When TiSiC2 [#115] (-1.5% uniaxial strain along [110]) is calculated with PBEsol on HSE06 bands + spin-orbit coupling, the μh along the stress axis at 300 K is 62.72 cm²/(V s).
We ran DFT (r2SCAN) on Cm2O2(SO4) [C2/c] and found that its conduction-band effective mass 19° off the bc-plane normal is 5.9 m₀, its effective mass of electrons along the crystallographic b axis is 9.7 m₀ and its electron mass 19° off the c-axis is 10 m₀.
We ran r2SCAN+rVV10 on BiSb3Te6 [#166] and found that its dE_g/dP is -142 meV/GPa, its theoretical dE_g/d ln V is 3.97 eV, its theoretical slope of the minimum direct gap vs. ln(V/V0) is 3.97 eV and its bulk modulus is 27.9 GPa. As measured, BiSb3Te6 (alloy, R-3m) has a bulk modulus of 39 GPa (ultrasonic pulse-echo).
We ran DFT (r2SCAN) on RhCa2SbO6 [#14] (at 300 K) and found that its lattice thermal conductivity along the a axis is 6.8 W/m-K, its lattice thermal conductivity along the b axis is 7.1 W/m-K and its lattice thermal conductivity along [001] is 6.3 W/m-K.
We ran r2SCAN+rVV10 with HSE06 band edges on the Th3N4 (0001)/ZnSe (111)B heterojunction, lattice match 2 and found that its valence-band edge of Th3N4 above that of ZnSe is 0.936 eV and its conduction-band edge of Th3N4 above that of ZnSe is 0.830 eV.
When PuBa3O6 [#14] is calculated with r2SCAN+U, the Pu spin moment magnitude (with SOC) is 1.95 μB.
We ran WC on AlGaInAsSb2 [#1] (remark: doubtful: it includes the strain energy of another functional's geometry) and found that its ΔH_mix relative to Ga2AlAsSb2 (Cm) and In2AlAsSb2 (Cm) is -4.804 meV per atom.
When Ni6GaTe2 [I4mm] is calculated with DFT (r2SCAN), the D_calc is 8.68 g/cm³, the formation energy with respect to competing phases is 52 meV per atom, the crystal binding energy relative to isolated atoms is 4.12 eV/atom and the electronic density of states at the Fermi level N(EF) is 0.52 per eV per atom.
When Bi2Mg [#139] is calculated with r2SCAN+rVV10, the DOS at the Fermi level is 0.42 per eV per atom.
We ran DFT (r2SCAN) on MgAgGa3 [P21/m] and found that its width of the hyperbolic frequency range is 0.00 eV and its absorptive part ε2 of the interband dielectric function averaged from 800 to 2500 nm is 73.
When TiTe (titanium monotelluride) [#187] is calculated with DFT (r2SCAN), the position of the reflectivity dip is 540 nm and the minimum reflectance of the dip is 42 %.
We ran DFT (r2SCAN) on the (0 1 0) face of Cu3Si (tricopper silicide) [#59] (a half layer of CuSi termination above 2 Cu) and found that its vacuum work function is 4.6 eV.
We ran r2SCAN+rVV10 on Ta2Se [#129] and found that its interlayer sliding barrier is 7.87 meV/Å^2 and its sliding barrier ΔE_slide (larger value if there are two inequivalent gaps) is 7.87 meV/Å^2.
When α-NaVO3 [C2/c] is calculated with DFT (r2SCAN), the mean Bader effective charge QB of Na is 0.90 e, the mean Bader effective charge QB of V is 2.26 e and the mean Bader effective charge QB of O is -1.05 e.
We ran DFT (PBEsol) on a Co_Rh center in BiRhMg2O6 [#146] (1 in 4) and found that its density of states N(E) averaged over approximately EF ± 0.4 eV is 0.366 states/eV per atom.
When RbUOSe2 [P21/m] is calculated with r2SCAN+rVV10, the U spin moment magnitude (with SOC) is 0.76 μB.